DFT results

ZrZnInAl (space group Pmmm, #47) was studied in DFT-r2SCAN, where its phonon-limited resistivity at 300 K equals 7.7 μΩ cm.
Zr2Mg (space group I4/mmm, #139) (on the lattice of Zr2Cd) was studied in DFT-PBEsol, where its phonon-limited resistivity at 300 K equals 33.9 μΩ cm.
Mg2Cu3Si (space group P63/mmc, #194) was studied in DFT-r2SCAN, where its phonon-limited resistivity at 300 K equals 7.1 μΩ cm.
Within DFT-r2SCAN, IrGaO4 (space group I41md) (remark: doubtful) is found to have a phonon-limited resistivity at 300 K of 40.1 μΩ cm.
Ba2ZnOsO6 (space group Fm-3m, #225) was studied in DFT-PBEsol, where its phonon-limited resistivity at 300 K equals 140.0 μΩ cm.
Hf2V3Pt (space group R-3m, #166) was studied in DFT-r2SCAN, where its phonon-limited resistivity at 300 K equals 47.1 μΩ cm.
Within DFT-r2SCAN, Nb5Ge3B (space group P63/mcm) is found to have a phonon-limited resistivity at 300 K of 46.0 μΩ cm.
Within DFT-r2SCAN, TiRuNiAl (space group F-43m, #216) is found to have a phonon-limited resistivity at 300 K of 20.3 μΩ cm.
LaSiAl (space group P63/mmc, #194) was studied in DFT-PBEsol, where its phonon-limited resistivity at 300 K equals 28.6 μΩ cm.
FeNiPt2 (space group P4/mmm) was studied in DFT-PBEsol, where its phonon-limited resistivity at 300 K equals 4.2 μΩ cm.
Within DFT-PBEsol, Fe4Ni5 (space group I4/mmm, #139) is found to have a phonon-limited resistivity at 300 K of 2.7 μΩ cm.
Within DFT-r2SCAN, Sc5Ru4Pd (space group P4/mmm, #123) is found to have a phonon-limited resistivity at 300 K of 7.7 μΩ cm.
Fe3Sn4 (space group C2/m, #12) was studied in DFT-PBEsol, where its phonon-limited resistivity at 300 K equals 69.0 μΩ cm.
Within DFT-r2SCAN, HoAu2In (space group Fm-3m, #225) is found to have a phonon-limited resistivity at 300 K of 19.0 μΩ cm.
Within DFT-PBEsol, Sr3Fe2O7 (space group I4/mmm) is found to have a phonon-limited resistivity at 300 K of 45.0 μΩ cm.
Au4Cu (space group I4/mmm, #139) was studied in DFT-r2SCAN, where its phonon-limited resistivity at 300 K equals 3.3 μΩ cm.
Within DFT-PBEsol, TiTa3 (space group P4/mmm, #123) is found to have a phonon-limited resistivity at 300 K of 31.7 μΩ cm.
Within DFT-r2SCAN, HfTaNbC3 (space group P3m1, #156) (+2.4% biaxial strain in the (11-20) plane, other dimensions held) is found to have a phonon-limited resistivity at 300 K of 35.4 μΩ cm.
Ru7Ir (space group Fmm2, #42) was studied in DFT-r2SCAN, where its phonon-limited resistivity at 300 K equals 7.4 μΩ cm.
Be (beryllium) (space group P63/mmc, #194) (+1.8% shear strain between [0001] and [11-20]) was studied in DFT-r2SCAN, where its phonon-limited resistivity at 300 K equals 3.3 μΩ cm. Experimentally, unstrained Be (α hcp, P63/mmc) has a resistivity of 4 μΩ cm (293 K).
Within DFT-PBEsol, Pd7P3 (space group R-3, #148) is found to have a phonon-limited resistivity at 300 K of 69.0 μΩ cm.
Co8Ir (space group I4/mmm, #139) was studied in DFT-PBEsol, where its phonon-limited resistivity at 300 K equals 8.4 μΩ cm.
Y4As3S (space group I4/mmm, #139) was studied in DFT-r2SCAN, where its phonon-limited resistivity at 300 K equals 18.3 μΩ cm.
Within DFT-r2SCAN, MgIr4Zn2Ga (space group P4/mmm, #123) is found to have a phonon-limited resistivity at 300 K of 4.8 μΩ cm.
YNiCuSi2 (space group I-4m2, #119) was studied in DFT-PBEsol, where its phonon-limited resistivity at 300 K equals 10.4 μΩ cm.
NbZrCN (space group R3m, #160) was studied in DFT-PBEsol, where its phonon-limited resistivity at 300 K equals 21.5 μΩ cm.
Within DFT-r2SCAN, Lu4Ir7Ge6 (space group Im-3m) is found to have a phonon-limited resistivity at 300 K of 39.0 μΩ cm.
Within DFT-r2SCAN, Ta2Mo3 (space group I4/mmm, #139) (on the lattice of W2Mo3) is found to have a phonon-limited resistivity at 300 K of 4.9 μΩ cm. When unstrained Mo0.6Ta0.4 (alloy, Im-3m) is measured, the resistivity is 21.2 μΩ cm (273 K, dc four-probe).
Within DFT-PBEsol, HfNbN2 (space group P-3m1, #164) (2 + 2 superlattice) is found to have a phonon-limited resistivity at 300 K of 51.7 μΩ cm.
Within DFT-r2SCAN, TaRuNiCu (space group I-4m2, #119) is found to have a phonon-limited resistivity at 300 K of 17.6 μΩ cm.
L10 FeNi (space group P4/mmm, #123) was studied in DFT-PBEsol, where its phonon-limited resistivity at 300 K equals 2.7 μΩ cm. In experiments on FeNi (Fm-3m), the resistivity is 45 μΩ cm (nominal composition, typical value).
SrRhGa3 (space group I4mm, #107) was studied in DFT-PBEsol, where its phonon-limited resistivity at 300 K equals 26.3 μΩ cm.